According to GGA-PBEsol, AuInCr4S8 [F-43m, cubic] (remark: doubtful: the moment doesn't fit the electron count, so bands are partly filled on this k-mesh) has an electronic density of states near the Fermi level (within about 0.4 eV) of 0.275 states/eV per atom, a spin polarisation near the Fermi level of 81.12 % and a largest single-site spin moment (m_max) of 2.750 Bohr magnetons.
At the GGA-PBEsol level, Ti2Ag3 [I4/mmm, tetragonal] shows an electronic density of states near the Fermi level (within about 0.4 eV) of 0.989 states/eV per atom, a spin polarisation near the Fermi level of 6.15 % and a largest single-site spin moment (m_max) of 0.482 Bohr magnetons.
At the r2SCAN+SOC level, zinc replacing aluminum in YCu2Al3 [P6/mmm, hexagonal] (1 of 18 replaced) shows an electronic density of states near the Fermi level (within about 0.4 eV) of 0.243 states/eV per atom.
At the mBEEF level, Zr2Ag2AlGa [P-6m2, hexagonal] shows an electronic density of states near the Fermi level (within about 0.4 eV) of 0.602 states/eV per atom.
At the r²SCAN level, TiNbN2 [P2/m, monoclinic] shows an electronic density of states near the Fermi level (within about 0.4 eV) of 0.425 states/eV per atom.
According to SG4, ZrSc5Ru2Pt4 [I4/mmm] has an electronic density of states near the Fermi level (within about 0.4 eV) of 0.558 states/eV per atom and an energy relative to the composition-weighted average of Sc3RuPt2 and Zr3RuPt2 in their P4/mmm forms of 19.72 meV per atom.
At the HSE06+D3(BJ) level, a neutral hafnium-on-niobium antisite defect in HfNbTe4 [P-3m1, trigonal] (supercell of 24 atoms) shows an electronic density of states near the Fermi level (within about 0.4 eV) of 0.366 states/eV per atom.
At the optB88-vdW level, Fe2MnPt [P-6m2, hexagonal] shows an electronic density of states near the Fermi level (within about 0.4 eV) of 1.234 states/eV per atom, a spin polarisation near the Fermi level of -15.73 % and a largest single-site spin moment (m_max) of 3.076 Bohr magnetons.
At the GGA-PBEsol level, YHfCu4 [P4/mmm, tetragonal] shows an electronic density of states near the Fermi level (within about 0.4 eV) of 0.407 states/eV per atom, a G_Hill of 40.53 GPa, a Hill Young's modulus E_H of 109.0 GPa, an elastic stiffness coefficient c11 of 134.9 GPa, an elastic stiffness coefficient c12 of 106.7 GPa and an elastic stiffness coefficient c13 of 99.31 GPa.
According to vdW-DF3-opt2, silver replacing indium in A15 Nb3In (1 of 8 replaced) has an electronic density of states near the Fermi level (within about 0.4 eV) of 1.303 states/eV per atom.
According to HSE, a neutral phosphorus-on-arsenic antisite defect in Ta5As2P3 [P-6m2, hexagonal] (supercell of 30 atoms) has an electronic density of states near the Fermi level (within about 0.4 eV) of 0.116 states/eV per atom.
According to GGA-PBEsol, ZrScAg2Ga2 [C2/m, monoclinic] has an electronic density of states near the Fermi level (within about 0.4 eV) of 0.675 states/eV per atom, a largest normal-mode wavenumber at the simulation cell's Brillouin-zone center of 245.8 1/cm and an energy relative to the composition-weighted average of ScAgGa and ZrAgGa in their P63/mmc forms of 2.179 meV per atom.
According to r2SCAN+SOC, Sb substituting for Ta in TaNbSi3C5 [P3m1] (1 in 4) has an electronic density of states near the Fermi level (within about 0.4 eV) of 0.279 states/eV per atom.
At the BEEF-vdW level, a neutral palladium-on-magnesium antisite defect (14-fold site) in Mg4Pt2PdAg [R-3m, rhombohedral] (supercell of 32 atoms) shows an electronic density of states near the Fermi level (within about 0.4 eV) of 0.321 states/eV per atom.
At the optPBE-vdW level, NiPdPt6Ge4 [Pm, monoclinic] shows an electronic density of states near the Fermi level (within about 0.4 eV) of 0.320 states/eV per atom.
According to GGA-PBEsol, WVO4 [Pbcn, orthorhombic] (remark: not the ground state) has an electronic density of states near the Fermi level (within about 0.4 eV) of 0.521 states/eV per atom, a spin polarisation near the Fermi level of -1.53 % and a largest single-site spin moment (m_max) of 1.104 Bohr magnetons.
According to DFT-LDA, V3Cr2W7 [Immm, orthorhombic] (under biaxial strain of +2.4% in the (100) plane) has an electronic density of states near the Fermi level (within about 0.4 eV) of 0.558 states/eV per atom.
At the SOGGA level, La3NiCu3 [C2/m] shows an electronic density of states near the Fermi level (within about 0.4 eV) of 0.782 states/eV per atom.
According to optB88-vdW, SbAsP2 [Cm, monoclinic] has an electronic density of states near the Fermi level (within about 0.4 eV) of 0.158 states/eV per atom and an energy relative to the composition-weighted average of AsP and SbP in their P-3m1 forms of 7.455 meV per atom.
According to DFT-LDA, HfZrB4 [P6/mmm, hexagonal] (superlattice with a 1 + 1 repeat) has an electronic density of states near the Fermi level (within about 0.4 eV) of 0.102 states/eV per atom, a G_Hill of 261.6 GPa, a Hill Young's modulus E_H of 594.2 GPa, an elastic stiffness coefficient c11 of 631.4 GPa, an elastic stiffness coefficient c12 of 65.11 GPa and an elastic stiffness coefficient c13 of 139.3 GPa. Experiment gives HfZrB4 (alloy, P6/mmm) a Young's modulus of 528.2 GPa (98% dense, micro-indentation).
At the r²SCAN level, a neutral indium-on-palladium antisite defect (site 3 of 3) in Ca2Pd4InSb3 [P-4m2, tetragonal] (supercell of 30 atoms) shows an electronic density of states near the Fermi level (within about 0.4 eV) of 0.429 states/eV per atom.
At the HSE level, Ir2Rh4Al3Cd3 [Pmmm, orthorhombic] (lattice parameters set to Ir2Rh4Al3Ga3 values) shows an electronic density of states near the Fermi level (within about 0.4 eV) of 0.224 states/eV per atom.
At the HSE level, cadmium replacing niobium in NbIr [P4/mmm, tetragonal] (1 of 16 replaced) shows an electronic density of states near the Fermi level (within about 0.4 eV) of 0.619 states/eV per atom.
According to r2SCAN+rVV10, CoNi2Rh3Al6 [Pm] has an electronic density of states near the Fermi level (within about 0.4 eV) of 0.359 states/eV per atom, a spin polarisation near the Fermi level of 10.01 % and a largest single-site spin moment (m_max) of 1.068 Bohr magnetons.
According to r2SCAN+SOC, ZrTiVN4 [Cmc21, orthorhombic] has an electronic density of states near the Fermi level (within about 0.4 eV) of 0.292 states/eV per atom.
According to GGA-PBEsol, Cu9ZnGa2 [P4/mmm, tetragonal] has an electronic density of states near the Fermi level (within about 0.4 eV) of 0.290 states/eV per atom.
At the HSE level, a neutral silver-on-indium antisite defect in SrAg2InGa [Imm2, orthorhombic] (supercell of 25 atoms) shows an electronic density of states near the Fermi level (within about 0.4 eV) of 0.399 states/eV per atom.
According to HSE, SrAg3Al2 [P6/mmm, hexagonal] (remark: doubtful) has an electronic density of states near the Fermi level (within about 0.4 eV) of 0.366 states/eV per atom.
At the GGA-PBEsol level, TiCuAu [P6/mmm, hexagonal] (superlattice with a 2 + 2 repeat) shows an electronic density of states near the Fermi level (within about 0.4 eV) of 0.731 states/eV per atom.
At the r²SCAN level, manganese replacing titanium (next to 8 Pt, 2 Ta and 2 Ti) in Ti2TaPt3 [Imma, orthorhombic] (1 of 12 replaced) (remark: doubtful: the cells may be in different spin or electronic states, so their differences needn't come from the stated change) shows an electronic density of states near the Fermi level (within about 0.4 eV) of 0.659 states/eV per atom, a spin polarisation near the Fermi level of -6.04 % and a net spin magnetic moment per cell of 0.525 Bohr magnetons.
According to SCAN+rVV10, TaNbS4 [P-3m1] has an electronic density of states near the Fermi level (within about 0.4 eV) of 0.650 states/eV per atom.
According to r²SCAN, a neutral sulfur-on-arsenic antisite defect in La6As2SeS3 [C2/m, monoclinic] (supercell of 36 atoms) has an electronic density of states near the Fermi level (within about 0.4 eV) of 0.479 states/eV per atom.